Computed values

Q: What does r2SCAN meta-GGA give for ZrFe6Ga6 (Immm)?
A: The shear modulus is 77 GPa and the Young's modulus is 195 GPa.

Task: estimate the HSE12s result for CV2 (P-3m1).
Answer: calculated band gap 0.00 eV
As measured, VC0.5 (alloy, orthorhombic, Pbcn) has a band gap of 0 eV (a metal, no gap).

Task: estimate the r2SCAN meta-GGA result for Cu2Au3Zn2 (C2/m).
Answer: states at the Fermi level per eV per atom of its element (Cu 3d) 0.086, states at the Fermi level per eV per atom of its element (Au 5d) 0.067 and states at the Fermi level per eV per atom of its element (Zn 3d) 0.006

Task: estimate the r2SCAN+U result for CuMnRuO6 (C2/c).
Answer: field gradient Vzz (Cu) -18.2 ×10²¹ V/m², field gradient's asymmetry (Cu) 0.29, quadrupole coupling size (Cu) 96.8 MHz, highest NQR line (Cu) 49.1 MHz, field gradient Vzz (Mn) 0.47 ×10²¹ V/m² and field gradient's asymmetry (Mn) 0.91

Task: estimate the r2SCAN+rVV10 result for MnZrSe4 (P2/m).
Answer: exfoliation energy 20.2 meV/Å², exfoliation energy 78 meV/atom, layer work function 5.50 eV, layer thickness between outermost nuclei 3.12 Å and layer spacing in the crystal 6.05 Å

Task: estimate the r2SCAN meta-GGA result for Ti3Cu4In (P4/mmm).
Answer: magnetisation 0.23 T and spin polarisation at Fermi level 5 %

Q: What does r2SCAN meta-GGA give for NiGaCr4Se8 (F-43m)?
A: The field gradient Vzz (Ni) is -16.1 ×10²¹ V/m², the field gradient's asymmetry (Ni) is 0.00, the quadrupole coupling size (Ni) is 63.2 MHz, the highest NQR line (Ni) is 31.6 MHz, the field gradient Vzz (Ga) is 0.79 ×10²¹ V/m² and the field gradient's asymmetry (Ga) is 0.00.

Task: estimate the r2SCAN with HSE06 band edges result for Cl on O's site in Bi2(SO4)(TeO3)2 (C2/c) (site 8f at 0.2 0.27 0.62) (remark: further charges may be stable).
Answer: zero phonon line (hole capture at charge 0) 3.06 eV, relaxation energy (hole capture at charge 0) 1.33 eV, mean phonon energy (hole capture at charge 0) 42 meV, lower bound on the Huang Rhys factor (hole capture at charge 0) 31.4, classical barrier to nonradiative capture (hole capture at charge 0) 0.56 eV and emission peak if radiative (hole capture at charge 0) 1.73 eV

Task: estimate the r2SCAN meta-GGA result for dicalcium cuprate (Ca2CuO3) (Immm) (+1% (100) biaxial strain) (remark: without LO-TO splitting).
Answer: highest zone-center phonon frequency 623 cm-1
Experimentally, unstrained Ca2CuO3 (Immm) has a highest zone-centre phonon of 670 cm⁻¹ (powder, FTIR transmission).

Task: estimate the r2SCAN+rVV10 result for Sc3SnTe2 (C2/m).
Answer: permittivity at 633 nm (ε1) 4.0 and permittivity at 633 nm (ε2) 13

Task: estimate the r2SCAN+U result for Li4FeIrO6 (C2).
Answer: electron density of states mass 9.9 m_e, effective density of conduction states at 300 K 7.9e+20 per cm³, distance to the next conduction band of its spin 0.16 eV, hole mass 5.3 m_e, hole density of states mass 10 m_e and effective density of valence states at 300 K 8.1e+20 per cm³

Q: What does r2SCAN meta-GGA give for Y3ZrO (Pm-3m)?
A: The field gradient Vzz (Y) is -5.62 ×10²¹ V/m², the field gradient's asymmetry (Y) is 0.00, the field gradient Vzz (Zr) is 0.16 ×10²¹ V/m², the field gradient's asymmetry (Zr) is 0.00, the quadrupole coupling size (Zr) is 0.700 MHz and the highest NQR line (Zr) is 0.210 MHz.

Q: What does r2SCAN meta-GGA give for Cd3HgZn2Se6 (P3m1)?
A: The lowest optical phonon at the zone centre (negative if imaginary) is 19.65 cm⁻¹, the mean lattice thermal conductivity at 300 K is 1.860 W/(m K), the lattice thermal conductivity across the c axis at 300 K is 2.216 W/(m K) and the mean lattice thermal conductivity at 300 K with a single isotope of each element is 1.883 W/(m K).

Task: estimate the r2SCAN+rVV10 result for C16H15ClN2O (P-1).
Answer: electron density of states mass 6.3 m_e, effective density of conduction states at 300 K 3.9e+20 per cm³, distance to the next conduction band 0.30 eV, hole mass 3.3 m_e, hole density of states mass 7.2 m_e and effective density of valence states at 300 K 4.8e+20 per cm³

Task: estimate the GGA-PBEsol result for CaZnGa2Al (I-4m2).
Answer: lowest optical phonon at the zone centre (negative if imaginary) 84.72 cm⁻¹

Task: estimate the r2SCAN meta-GGA result for MgCuIn2 (Cmcm).
Answer: elastic constant (C11) 101 GPa, elastic constant (C12) 38.3 GPa, elastic constant (C13) 55.3 GPa, elastic constant (C22) 119 GPa, elastic constant (C23) 49.1 GPa and elastic constant (C33) 97.1 GPa